Calculated properties

Y<sub>7</sub>CoCl<sub>12</sub> (R-3) by r2SCAN+rVV10 shifted to the HSE06 gap => calculated absorption edge offset above E<sub>g</sub> 0.03 eV, direct optical absorption onset E<sub>onset</sub> at 10 μm⁻¹ 1.03 eV, linear absorption coefficient (direct transitions, 589 nm) 19 per μm, ideal solar cell efficiency η (thickness L = 0.5 μm, direct absorption) 24.1 %
tetragonal barium magnesium disilicate, Al<sub>Si</sub> defect by r2SCAN with HSE06 band edges (remark: further charges may be stable) => E<sub>ZPL</sub> (electron capture, initial charge 0) 4.30 eV, reorganization energy for electron capture by the q = 0 defect 1.28 eV, avg. phonon energy (e⁻ capture at q = 0) 58 meV, lower bound on the Huang–Rhys factor S for electron capture in charge state 0 21.9, classical barrier for electron capture by multiphonon emission at a center of charge 0 1.79 eV, peak photon energy emitted if electron capture by the 0 charge state is radiative 3.02 eV
(0 0 1)-oriented ordered Ag<sub>2</sub>Te<sub>0.5</sub>Se<sub>2.5</sub> surface (I4/m), terminated by Ag<sub>4</sub>TeSe<sub>5</sub> over Ag<sub>4</sub>TeSe<sub>5</sub> by r2SCAN meta-GGA => outward relaxation of surface Ag atoms relative to the slab center -0.16 Å, outward relaxation of surface Te atoms relative to the slab center 0.26 Å
MnPd<sub>8</sub>In<sub>2</sub> (C2/m) by r2SCAN meta-GGA => ΔE<sub>f</sub> -0.43 eV/atom
PdAu<sub>2</sub>Ge<sub>4</sub> (P2/m) by r2SCAN meta-GGA => interband part of Im ε(ω) at a photon energy of 3 eV 12, interband part of Im ε(ω) at a photon energy of 5 eV 7.1
LaZrTaO<sub>6</sub> (P-31c) by DD-r2SCANH => calculated min. direct gap 6.953 eV
Nb<sub>2</sub>MoO<sub>6</sub> (P2<sub>1</sub>/c) by r2SCAN meta-GGA => net spin moment 0.00 μB per atom
YCrS<sub>3</sub> (Pnma) by r2SCAN meta-GGA => net spin moment 0.00 μB per atom
ScCuSi (Pnma) by r2SCAN with spin–orbit coupling (remark: The undoped crystal's own electrons and holes change the coefficient by 10 μV/K or more up to 10²¹ per cm³ at 300 K, up to 10²¹ at 600 K and up to 10²¹ at 900 K, and the second set's often at heavier doping and lower temperature too. Those values hang on the overlap, and on giving electrons and holes the same relaxation time. r2SCAN can close a real gap. HSE06 gives these bands no gap) => σ<sub>c</sub>/τ (undoped, 300 K) 110 ×10¹⁸ per Ω m s, σ<sub>c</sub>/τ (undoped, 600 K) 120 ×10¹⁸ per Ω m s, σ<sub>c</sub>/τ (undoped, 900 K) 130 ×10¹⁸ per Ω m s
Y<sub>3</sub>Ir<sub>2</sub>AuIn<sub>3</sub> (P-62m) by r2SCAN meta-GGA => K<sub>0</sub> 109 GPa
Ni<sub>3</sub>GaTe<sub>2</sub>, free-standing 2D crystal, 2L, θ = 180°, Te atop Te by HISS => electron work function 4.69 eV
CuAu-I-type PtMn, +0.75% biaxial strain parallel to (110) by DFT (PBEsol) => calculated band gap 0.00 eV; vs experimental value: unstrained PtMn (P4/mmm): band gap = 0 eV (metallic, no gap)
CaPtH4 (Immm), (100) surface, 5.8 Å film by DFT (PBEsol) => calculated band gap 1.38 eV
CdC<sub>4</sub>N<sub>2</sub>H<sub>4</sub>Cl<sub>2</sub> (C2/m) by r2SCAN+rVV10 => calculated minimum vertical gap between the valence and conduction bands 3.08 eV
CdS(110) (F-43m) on a MgAl<sub>2</sub>O<sub>4</sub>(110) (Fd-3m) substrate by r2SCAN+rVV10 with HSE06 band edges => valence-band offset (CdS minus MgAl<sub>2</sub>O<sub>4</sub>) 1.73 eV, conduction-band offset (CdS minus MgAl<sub>2</sub>O<sub>4</sub>) -3.43 eV
PtS(100) (P4<sub>2</sub>/mmc) with a CrGeTe<sub>3</sub>(0001) (R-3) overlayer by r2SCAN+rVV10 => work of separation 0.93 J/m2, minimum interfacial distance 2.34 Å, interfacial dipole -0.19 eV
Cs2TlPdF6 (Fm-3m) by HSE06 hybrid DFT => maximum magnitude of the atomic-sphere moment μ(Pd) 0.63 μ_B
MnRh (Pm-3m) by DFT-LDA => calculated band gap 0.00 eV
Ga<sub>2</sub>AlP<sub>2</sub>As (Cm) by GFN1-xTB (tight binding) (remark: without LO-TO splitting) => maximum zone-center phonon frequency (no LO-TO splitting) 389 cm-1
CeRhGe (Pnma) by r2SCAN meta-GGA => electric field gradient (EFG) V<sub>zz</sub> at rhodium nuclei 13.0 ×10²¹ V/m², quadrupole asymmetry parameter for rhodium 0.14, electric field gradient (EFG) V<sub>zz</sub> at germanium nuclei 6.86 ×10²¹ V/m², quadrupole asymmetry parameter for germanium 0.34, magnitude of the Ge quadrupole coupling constant 32.5 MHz, Ge NQR frequency ν<sub>NQR</sub> (highest line) 5.37 MHz
ScAg4 (I4/mmm) by r2SCAN meta-GGA => interband part of Im ε(ω) at a photon energy of 0.5 eV 28, interband part of Im ε(ω) at a photon energy of 0.75 eV 48, interband part of Im ε(ω) at a photon energy of 1 eV 36, interband part of Im ε(ω) at a photon energy of 1.25 eV 24, interband part of Im ε(ω) at a photon energy of 1.5 eV 22, interband part of Im ε(ω) at a photon energy of 2 eV 14
Hg8In (I4/mmm), (631) surface by r2SCAN+rVV10 => surface energy per unit area 0.50 J/m2
BaLa<sub>2</sub>Nb<sub>2</sub>O<sub>9</sub> (I4/mmm), -0.5% uniaxial deformation along [100] by DFT (PBEsol) => volume 13.9 Å^3/atom
YCoRu<sub>2</sub>C (P4/mmm) by r2SCAN meta-GGA => electric field gradient (EFG) V<sub>zz</sub> at yttrium nuclei -2.23 ×10²¹ V/m², quadrupole asymmetry parameter for yttrium 0.00, electric field gradient (EFG) V<sub>zz</sub> at cobalt nuclei -1.25 ×10²¹ V/m², quadrupole asymmetry parameter for cobalt 0.00, magnitude of the Co quadrupole coupling constant 12.7 MHz, Co NQR frequency ν<sub>NQR</sub> (highest line) 2.73 MHz
cadmium silicon arsenide (Pna2<sub>1</sub>) by r2SCAN meta-GGA => ΔE<sub>f</sub> -0.20 eV/atom; vs experimental value: CdSiAs2 (I-42d): formation enthalpy = -0.193 eV/atom
Bi<sub>2</sub>GaSbTe<sub>6</sub> (Pm) by rVV10 => ΔE<sub>f</sub> -0.16 eV/atom
CaScSn<sub>6</sub> (P4/mmm), Hf<sub>Sc</sub> defect, 1 in every 4 substituted by DFT (PBEsol) => cell parameter a 4.647 Å, c-axis lattice parameter 9.111 Å, average bond length at the dopant site (12 nearest neighbors) 3.214 Å, relative change in mean atomic volume -0.153 %
Rb2Al2Si3O10 (Fdd2) by r2SCAN shifted to the HSE06 gap => long-wavelength index of refraction 1.52, optical dielectric constant 2.30, index of refraction at 589 nm 1.53, static electronic birefringence 0.004, refractive-index anisotropy at 589 nm 0.004, constringence 78
Fm-3m K2Se(111) on P-3m1 CaMg2N2(0001) by r2SCAN+rVV10 with HSE06 band edges => valence-band offset (K<sub>2</sub>Se minus CaMg<sub>2</sub>N<sub>2</sub>) -1.23 eV, conduction-band offset (K<sub>2</sub>Se minus CaMg<sub>2</sub>N<sub>2</sub>) -1.58 eV
Y<sub>5</sub>MgAl<sub>3</sub> (P6<sub>3</sub>/mcm) by r2SCAN meta-GGA => electric field gradient (EFG) V<sub>zz</sub> at magnesium nuclei -0.61 ×10²¹ V/m², quadrupole asymmetry parameter for magnesium 0.00, magnitude of the Mg quadrupole coupling constant 2.94 MHz, Mg NQR frequency ν<sub>NQR</sub> (highest line) 0.881 MHz, electric field gradient (EFG) V<sub>zz</sub> at aluminum nuclei -1.21 ×10²¹ V/m², quadrupole asymmetry parameter for aluminum 0.37
Sc<sub>2</sub>AgAl<sub>3</sub> (Fmmm) by r2SCAN meta-GGA => logarithmic volume derivative of the magnetic moment -1.13, modulus of hydrostatic compression 87.1 GPa
Ca4Al2Si2O11 (C2), N on O's site, site 4c at 0.02 0.79 0.75 by r2SCAN with HSE06 band edges => transition level ε(0/+1) measured from the VBM 0.90 eV, transition level ε(0/+1) measured down from the CBM 5.67 eV, transition level ε(-1/0) measured from the VBM 1.81 eV, transition level ε(-1/0) measured down from the CBM 4.76 eV